{"compound": "Cs2SnCl2At2", "space_group": "I4/mmm, No. 139", "method": "HSE06 hybrid DFT", "theoretical smallest direct gap [eV]": 2.125, "directionally averaged hole effective mass (harmonic mean) [mₑ]": 0.339}
{"compound": "Ca6HfS8", "space_group": "Fm-3m", "method": "r2SCAN meta-GGA", "magnetic moment per atom [Bohr magnetons per atom]": 0.00}
{"compound": "cadmium(II) selenide (CdSe)", "space_group": "P6_3mc, No. 186", "method": "r2SCAN + SOC", "remark": "The undoped crystal's own electrons and holes change the coefficient by 10 μV/K or more up to 10¹⁸ per cm³ at 900 K, and the second set's often at heavier doping and lower temperature too. Those values hang on the gap, and on giving electrons and holes the same relaxation time. r2SCAN usually makes a gap too narrow. HSE06 gives these bands a gap of 1.43 eV", "intrinsic Seebeck coefficient at 600 K with DOS scattering [μV/K]": -820, "intrinsic Seebeck coefficient at 900 K with DOS scattering [μV/K]": -539}
{"compound": "Ba2PbS3", "space_group": "P-3m1, No. 164", "method": "DFT (PBEsol)", "GH [GPa]": 26.29, "aggregate Young's modulus Y (VRH) [GPa]": 67.22, "c11 [GPa]": 83.19, "c12 [GPa]": 28.21, "c13 [GPa]": 39.64}
{"compound": "Sb2Te2Se", "space_group": "R3m, No. 160", "method": "r2SCAN+rVV10", "average QTAIM atomic volume of Sb [Å^3]": 24.8, "average QTAIM atomic volume of Te [Å^3]": 35.9, "average QTAIM atomic volume of Se [Å^3]": 32.5}
{"compound": "C10H8Cl2O3", "space_group": "Cc", "method": "r2SCAN+rVV10", "b-axis hole effective mass [mₑ]": 1.9, "hole effective mass mh* at 2° from [001] [mₑ]": 20}
{"compound": "Nb2RuPdSn2", "space_group": "I-42d", "method": "r2SCAN meta-GGA", "remark": "signs depend on the cell's orientation", "second-order non-linear optical coefficient d14 [pm/V]": -222}
{"compound": "ZrTa2N", "space_group": "P4/nmm, No. 129", "system": "C_N, 1 out of 8", "method": "MACE-MPA-0 (machine-learned potential)", "ΔE_sub [eV]": 1.45}
{"compound": "CaBiSc2O6", "space_group": "R3, No. 146", "method": "r2SCAN meta-GGA", "2p orbital population per O atom (occupied states)": 5.0, "O 2p-band center vs. VBM (occupied states) [eV]": -2.54}
{"compound": "zinc monosulfide (ZnS)", "space_group": "P3m1, No. 156", "method": "r2SCAN meta-GGA", "remark": "without LO-TO splitting", "maximum zone-center phonon frequency (no LO-TO splitting) [cm-1]": 342, "experiment": "ZnS (F-43m): highest zone-centre phonon 278 cm⁻¹ (at 16 K, by Raman scattering)"}
{"compound": "KGd(CO3)2", "space_group": "C2/c, No. 15", "method": "r2SCAN meta-GGA", "2p orbital population per C atom (occupied states)": 1.4, "C 2p-band center vs. VBM (occupied states) [eV]": -5.91, "2p orbital population per O atom (occupied states)": 4.7, "O 2p-band center vs. VBM (occupied states) [eV]": -3.07}
{"compound": "Zr2IrZn", "space_group": "Amm2, No. 38", "system": "193Ir Mössbauer parameters", "method": "r2SCAN meta-GGA", "δ(Ir) relative to metallic Ir [mm/s]": 2.06}
{"compound": "Ta2Nb4As3P3", "space_group": "P1, No. 1", "system": "Hf_Nb (site 3 of 4), 1 out of 16", "method": "HSE06 hybrid DFT", "ΔE_sub [eV]": -0.17}
{"compound": "K2ZrGe2O7", "space_group": "C2/c, No. 15", "method": "r2SCAN meta-GGA", "highest polar longitudinal optical phonon frequency [cm-1]": 901}
{"compound": "Co3In2S2", "space_group": "R-3m", "system": "(10-11) surface, ending in half a plane of CoIn over S", "method": "r2SCAN meta-GGA", "electron work function [eV]": 4.46}
{"compound": "FeSc(AsO4)2", "space_group": "I-4m2, No. 119", "method": "r2SCAN+U", "rms vibrational amplitude of iron along a single axis at T = 298 K [angstrom]": 0.079, "rms vibrational amplitude of scandium along a single axis at T = 298 K [angstrom]": 0.065, "rms vibrational amplitude of arsenic along a single axis at T = 298 K [angstrom]": 0.061, "rms vibrational amplitude of oxygen along a single axis at T = 298 K [angstrom]": 0.090}
{"compound": "VIr2Rh", "space_group": "P4/mmm, No. 123", "system": "under biaxial strain of +2% in the (110) plane, other dimensions fixed", "method": "PET-OMAD-S (machine-learned potential)", "lowest optical phonon frequency at Γ (imaginary shown as negative) [cm-1]": 82.17}
{"compound": "Cd4Zn2Se5Te", "space_group": "Cm, No. 8", "method": "BLYP+D3(BJ)", "formation energy per atom [eV atom⁻¹]": -0.52}
{"compound": "MgHg3Se3Te", "space_group": "P3m1, No. 156", "method": "AM05", "lowest optical phonon frequency at Γ (imaginary shown as negative) [cm-1]": 20.99}
{"compound": "Ta2MoIr", "space_group": "P4/mmm, No. 123", "method": "r2SCAN meta-GGA", "interband ε2 at 0.5 eV": 42, "interband ε2 at 0.75 eV": 27, "interband ε2 at 1 eV": 25, "interband ε2 at 1.25 eV": 29, "interband ε2 at 1.5 eV": 26, "interband ε2 at 2 eV": 51}
{"compound": "lanthanum lutetium oxide (LaLuO3)", "space_group": "Pnma, No. 62", "method": "DFT (PBEsol)", "formation energy per atom [eV atom⁻¹]": -3.58}
{"compound": "Hf3Pd4As4", "space_group": "Pm", "method": "r2SCAN meta-GGA", "shear modulus [GPa]": 55.2, "elastic modulus [GPa]": 146, "Poisson's ratio ν": 0.32, "density [g/cm3]": 10.6, "incompressibility K [GPa]": 135, "universal anisotropy": 0.23}
{"compound": "KCu2AsS3", "space_group": "P-1", "method": "r2SCAN meta-GGA", "3p orbital population per K atom (occupied states)": 6.0, "K 3p-band center vs. VBM (occupied states) [eV]": -14.51, "3d orbital population per Cu atom (occupied states)": 9.7, "Cu 3d-band center vs. VBM (occupied states) [eV]": -2.07, "4s orbital population per As atom (occupied states)": 1.8, "As 4s-band center vs. VBM (occupied states) [eV]": -11.31}
{"compound": "InAlSb2", "space_group": "P-4m2, No. 115", "system": "V_In", "method": "r2SCAN+rVV10 with HSE06 band edges", "emission bandwidth at 300 K for hole capture by a center of charge -3 [eV]": 0.17}